{"compound": "Li₂CuO₂", "space_group": "Immm, orthorhombic", "experiment": "ordered moment = 0.96 μB (for Cu, with the whole moment ascribed to copper, at 1.5 K, by neutron diffraction, on a powder), ordered moment = 0.11 μB (for O, at 2 K, by neutron diffraction, on a single crystal)", "method": "HSE", "largest magnitude of the magnetisation integrated over one Cu-centred atomic sphere [μ_B]": 0.70, "largest magnitude of the magnetisation integrated over one O-centred atomic sphere [μ_B]": 0.15}
{"compound": "Ca₃CoRhO₆", "space_group": "P1̄, triclinic", "experiment": "Ca3CoRhO6 (R-3c): ordered moment = 3.7 μB (for Co, along c, ordered trigonal prismatic Co site, neutron diffraction)", "method": "HSE", "largest magnitude of the magnetisation integrated over one Co-centred atomic sphere [μ_B]": 2.68, "largest magnitude of the magnetisation integrated over one Rh-centred atomic sphere [μ_B]": 0.54}
{"compound": "CrAmI₆", "space_group": "C2/m, monoclinic", "method": "HSE", "largest magnitude of the magnetisation integrated over one Am-centred atomic sphere [μ_B]": 5.97, "largest magnitude of the magnetisation integrated over one Cr-centred atomic sphere [μ_B]": 3.23}
{"compound": "AgFeCl₃", "space_group": "C2/m, monoclinic", "method": "HSE", "largest magnitude of the magnetisation integrated over one Fe-centred atomic sphere [μ_B]": 3.58}